First-principles data

Task: estimate the r2SCAN+rVV10 shifted to the HSE06 gap result for K3Hg2Cl7 (I4/mmm).
Answer: n_∞ 1.82, high-frequency dielectric constant ε_∞ 3.32, refractive index n (λ = 589 nm) 1.90, long-wavelength birefringence 0.001, birefringence at a wavelength of 589 nm 0.005 and direct absorption edge (α = 1 μm⁻¹) 3.07 eV

Q: What does r2SCAN+rVV10 shifted to the HSE06 gap give for KSn2Cl5 (I4/mcm)?
A: The n_∞ is 2.07, the high-frequency dielectric constant ε_∞ is 4.29, the refractive index n (λ = 589 nm) is 2.16, the long-wavelength birefringence is 0.069, the birefringence at a wavelength of 589 nm is 0.098 and the ν_d is 16.

Measurements on Be2(BO3)(OH)(H2O) (berborite) find a refractive index of 1.58 (at 589 nm).
Q: What does r2SCAN+rVV10 shifted to the HSE06 gap give for Be2(BO3)(OH)·H2O (Cc)?
A: The n_∞ is 1.53, the high-frequency dielectric constant ε_∞ is 2.35, the refractive index n (λ = 589 nm) is 1.54, the long-wavelength birefringence is 0.088, the birefringence at a wavelength of 589 nm is 0.091 and the ν_d is 92.

Experimentally, Rb2CuCl4·2H2O (P42/mnm) has a refractive index of 1.621 (at 589 nm, along c, grain immersion in white light).
Q: What does r2SCAN shifted to the HSE06 gap give for Rb2CuCl4·2H2O (P42/mnm)?
A: The n_∞ is 1.62, the high-frequency dielectric constant ε_∞ is 2.64, the refractive index n (λ = 589 nm) is 1.65, the long-wavelength birefringence is 0.018, the birefringence at a wavelength of 589 nm is 0.019 and the ν_d is 35.

Q: What does r2SCAN+rVV10 shifted to the HSE06 gap give for Cd4Te3Se (P-43m)?
A: The n_∞ is 2.65, the high-frequency dielectric constant ε_∞ is 7.00, the refractive index n (λ = 589 nm) is 2.89, the direct absorption edge (α = 1 μm⁻¹) is 1.47 eV, the calculated excess of the optical onset over the energy gap is 0.03 eV and the direct absorption edge (α = 10 μm⁻¹) is 2.84 eV.

Task: estimate the r2SCAN+rVV10 shifted to the HSE06 gap result for BaCdS2 (Pnma).
Answer: n_∞ 2.34, high-frequency dielectric constant ε_∞ 5.46, refractive index n (λ = 589 nm) 2.47, long-wavelength birefringence 0.012, birefringence at a wavelength of 589 nm 0.027 and direct absorption edge (α = 1 μm⁻¹) 2.89 eV

Task: estimate the r2SCAN+rVV10 shifted to the HSE06 gap result for C9H9NNaO7PS (P-1).
Answer: n_∞ 1.76, high-frequency dielectric constant ε_∞ 3.09, refractive index n (λ = 589 nm) 1.84, long-wavelength birefringence 0.291, birefringence at a wavelength of 589 nm 0.407 and ν_d 7.9

Task: estimate the r2SCAN+rVV10 shifted to the HSE06 gap result for GaC3NH12 (R3m).
Answer: n_∞ 1.58, high-frequency dielectric constant ε_∞ 2.49, refractive index n (λ = 589 nm) 1.60, long-wavelength birefringence 0.010, birefringence at a wavelength of 589 nm 0.010 and ν_d 46

Q: What does r2SCAN+rVV10 shifted to the HSE06 gap give for ScGaBr4 (C2/m)?
A: The n_∞ is 2.14, the high-frequency dielectric constant ε_∞ is 4.60, the refractive index n (λ = 589 nm) is 2.30, the long-wavelength birefringence is 0.290, the birefringence at a wavelength of 589 nm is 0.447 and the direct absorption edge (α = 1 μm⁻¹) is 2.88 eV.

Task: estimate the r2SCAN+U shifted to the HSE06 gap result for Mn(PO4)(OH) (P-1).
Answer: n_∞ 2.09, high-frequency dielectric constant ε_∞ 4.35, refractive index n (λ = 589 nm) 2.21, long-wavelength birefringence 0.080, birefringence at a wavelength of 589 nm 0.114 and direct absorption edge (α = 1 μm⁻¹) 2.85 eV

Q: What does r2SCAN+rVV10 shifted to the HSE06 gap give for RbAuNpS3 (Cmcm)?
A: The n_∞ is 2.51, the high-frequency dielectric constant ε_∞ is 6.28, the refractive index n (λ = 589 nm) is 2.95, the long-wavelength birefringence is 0.421, the birefringence at a wavelength of 589 nm is 0.918 and the direct absorption edge (α = 1 μm⁻¹) is 2.03 eV.

Q: What does r2SCAN shifted to the HSE06 gap give for Na3Ba2B6O12F (P63/m)?
A: The n_∞ is 1.59, the high-frequency dielectric constant ε_∞ is 2.54, the refractive index n (λ = 589 nm) is 1.61, the long-wavelength birefringence is 0.075, the birefringence at a wavelength of 589 nm is 0.078 and the ν_d is 70.